{"compound": "MgCrV(PO4)2F2", "space_group": "No. 2", "method": "r2SCAN+U", "shear modulus [GPa]": 61.5, "Young's modulus [GPa]": 154, "Poisson ratio": 0.25, "density [g/cm³]": 3.39, "hydrostatic bulk modulus [GPa]": 98.9, "universal anisotropy index": 1.2}
{"compound": "La2RuCuC", "space_group": "No. 123", "method": "r²SCAN", "shear modulus [GPa]": 36.3, "Young's modulus [GPa]": 96.7, "Poisson ratio": 0.33, "density [g/cm³]": 6.95, "hydrostatic bulk modulus [GPa]": 91.8, "universal anisotropy index": 5.3}
{"compound": "Cr3Al", "space_group": "No. 223", "method": "r²SCAN", "shear modulus [GPa]": 69.9, "Young's modulus [GPa]": 166, "Poisson ratio": 0.19, "density [g/cm³]": 5.23, "hydrostatic bulk modulus [GPa]": 88.4, "universal anisotropy index": 0.00}
{"compound": "MnIr4Ga3", "space_group": "No. 139", "method": "r²SCAN", "shear modulus [GPa]": 99.6, "Young's modulus [GPa]": 263, "Poisson ratio": 0.32, "density [g/cm³]": 15.5, "hydrostatic bulk modulus [GPa]": 241, "universal anisotropy index": 0.15}
{"compound": "Lu2O3", "space_group": "Ia-3", "method": "r²SCAN", "shear modulus [GPa]": 74.8, "Young's modulus [GPa]": 195, "Poisson ratio": 0.30, "density [g/cm³]": 9.51, "hydrostatic bulk modulus [GPa]": 163, "universal anisotropy index": 0.09, "experimental value": "shear modulus = 69.31 GPa (Mn2O3 type, polycrystal, 293 K, 96% dense, resonance), Young's modulus = 204 GPa, Poisson's ratio = 0.287 (polycrystal, 95.7% dense, 293 K, sonic resonance), density = 9.42 g/cm³ (cubic, 293 K), bulk modulus = 144 GPa (powder, equation of state)"}
{"compound": "C10H11FINO2", "space_group": "P-1", "method": "r2SCAN+rVV10", "shear modulus [GPa]": 5.6, "Young's modulus [GPa]": 14.5, "Poisson ratio": 0.29, "density [g/cm³]": 2.05, "hydrostatic bulk modulus [GPa]": 11.2, "universal anisotropy index": 5.5}
{"compound": "CeO (cerium monoxide)", "space_group": "No. 225", "method": "r2SCAN+U", "shear modulus [GPa]": 70.3, "Young's modulus [GPa]": 179, "Poisson ratio": 0.27, "density [g/cm³]": 7.99, "hydrostatic bulk modulus [GPa]": 132, "universal anisotropy index": 0.62, "experimental value": "density = 7.9 g/cm³"}
{"compound": "MnNi5Te", "space_group": "No. 123", "method": "r²SCAN", "shear modulus [GPa]": 64.0, "Young's modulus [GPa]": 166, "Poisson ratio": 0.30, "density [g/cm³]": 8.54, "hydrostatic bulk modulus [GPa]": 139, "universal anisotropy index": 0.62}
{"compound": "Sr3Pt4In4", "space_group": "No. 71", "method": "r²SCAN", "shear modulus [GPa]": 19.9, "Young's modulus [GPa]": 55.0, "Poisson ratio": 0.38, "density [g/cm³]": 9.59, "hydrostatic bulk modulus [GPa]": 77.0, "universal anisotropy index": 7.2}
{"compound": "Hg5Cd31Te28Se8", "space_group": "P-4m2", "method": "r2SCAN+rVV10", "shear modulus [GPa]": 13, "Young's modulus [GPa]": 36}
{"compound": "CaMgSi2O6", "space_group": "C2/c", "method": "r²SCAN", "shear modulus [GPa]": 49.6, "Young's modulus [GPa]": 123, "Poisson ratio": 0.24, "density [g/cm³]": 2.89, "hydrostatic bulk modulus [GPa]": 75.2, "universal anisotropy index": 0.95, "experimental value": "shear modulus = 67 GPa (clinopyroxene, 298 K), Young's modulus = 170 GPa (diopside, sintered bioceramic), Poisson's ratio = 0.26 (diopside), density = 3.31 g/cm³ (diopside, single crystal, 298 K), bulk modulus = 114 GPa (diopside, 300 K)"}
{"compound": "Sm2Tl", "space_group": "No. 59", "method": "r²SCAN", "shear modulus [GPa]": 24.4, "Young's modulus [GPa]": 63.5, "Poisson ratio": 0.30, "density [g/cm³]": 9.40, "hydrostatic bulk modulus [GPa]": 53.2, "universal anisotropy index": 0.65}
{"compound": "CaYPdPt", "space_group": "No. 216", "method": "r²SCAN", "shear modulus [GPa]": 34.7, "Young's modulus [GPa]": 92.2, "Poisson ratio": 0.33, "density [g/cm³]": 8.52, "hydrostatic bulk modulus [GPa]": 90.4, "universal anisotropy index": 0.00}
{"compound": "Na3Cu2FeO6", "space_group": "C2/m", "method": "r2SCAN+U", "shear modulus [GPa]": 80, "Young's modulus [GPa]": 197}
{"compound": "Ti2MnCu", "space_group": "No. 123", "method": "r²SCAN", "shear modulus [GPa]": 58.0, "Young's modulus [GPa]": 156, "Poisson ratio": 0.34, "density [g/cm³]": 6.53, "hydrostatic bulk modulus [GPa]": 165, "universal anisotropy index": 0.16}
{"compound": "HgCd2", "space_group": "No. 139", "method": "r2SCAN+rVV10", "shear modulus [GPa]": 14, "Young's modulus [GPa]": 39}
{"compound": "ordered Mg0.5Zn0.5S", "space_group": "No. 122", "method": "r2SCAN+rVV10", "shear modulus [GPa]": 26, "Young's modulus [GPa]": 70}
{"compound": "ThPt2B2C", "space_group": "No. 139", "method": "r²SCAN", "shear modulus [GPa]": 101, "Young's modulus [GPa]": 264, "Poisson ratio": 0.31, "density [g/cm³]": 13.6, "hydrostatic bulk modulus [GPa]": 230, "universal anisotropy index": 0.61}
{"compound": "MnCo3Ga4", "space_group": "Cm", "method": "r²SCAN", "shear modulus [GPa]": 51, "Young's modulus [GPa]": 135}
{"compound": "PtBi6Te2", "space_group": "No. 164", "method": "r2SCAN+D4", "shear modulus [GPa]": 17, "Young's modulus [GPa]": 44}
{"compound": "Ca2PtAuAl4", "space_group": "No. 38", "method": "r²SCAN", "shear modulus [GPa]": 45.1, "Young's modulus [GPa]": 110, "Poisson ratio": 0.22, "density [g/cm³]": 5.99, "hydrostatic bulk modulus [GPa]": 60.5, "universal anisotropy index": 0.74}
{"compound": "YGe2", "space_group": "No. 63", "method": "r²SCAN", "shear modulus [GPa]": 50, "Young's modulus [GPa]": 124}
{"compound": "YMn2GaC", "space_group": "Cmcm", "method": "r²SCAN", "shear modulus [GPa]": 64.2, "Young's modulus [GPa]": 157, "Poisson ratio": 0.22, "density [g/cm³]": 6.11, "hydrostatic bulk modulus [GPa]": 92.9, "universal anisotropy index": 0.21}
{"compound": "SrCuP2O7", "space_group": "No. 14", "method": "r²SCAN", "shear modulus [GPa]": 39.5, "Young's modulus [GPa]": 101, "Poisson ratio": 0.27, "density [g/cm³]": 3.95, "hydrostatic bulk modulus [GPa]": 71.5, "universal anisotropy index": 0.76}
{"compound": "Li2AuSiO4", "space_group": "No. 15", "method": "r²SCAN", "shear modulus [GPa]": 39, "Young's modulus [GPa]": 103}
{"compound": "MnPt9Ga2", "space_group": "No. 123", "method": "r²SCAN", "shear modulus [GPa]": 75.9, "Young's modulus [GPa]": 205, "Poisson ratio": 0.35, "density [g/cm³]": 18.1, "hydrostatic bulk modulus [GPa]": 234, "universal anisotropy index": 0.36}
{"compound": "Y3Au2Ge4", "space_group": "C2/m", "method": "r²SCAN", "shear modulus [GPa]": 46.7, "Young's modulus [GPa]": 120, "Poisson ratio": 0.29, "density [g/cm³]": 8.23, "hydrostatic bulk modulus [GPa]": 88.4, "universal anisotropy index": 0.54}
{"compound": "α-gallium(III) phosphate", "space_group": "No. 152", "method": "r2SCAN+rVV10", "shear modulus [GPa]": 29, "Young's modulus [GPa]": 72}
{"compound": "IrPt8", "space_group": "I4/mmm", "method": "r²SCAN", "shear modulus [GPa]": 72.2, "Young's modulus [GPa]": 199, "Poisson ratio": 0.38, "density [g/cm³]": 21.3, "hydrostatic bulk modulus [GPa]": 270}
{"compound": "Ti4N5", "space_group": "I4/m", "method": "r2SCAN+rVV10", "shear modulus [GPa]": 175, "Young's modulus [GPa]": 426}
{"compound": "Mg2Au8Al", "space_group": "Immm", "method": "r²SCAN", "shear modulus [GPa]": 27.0, "Young's modulus [GPa]": 75.2, "Poisson ratio": 0.39, "density [g/cm³]": 14.2, "hydrostatic bulk modulus [GPa]": 118, "universal anisotropy index": 0.72}
{"compound": "Sc3WRe5", "space_group": "No. 166", "method": "PBEsol", "shear modulus [GPa]": 81, "Young's modulus [GPa]": 217}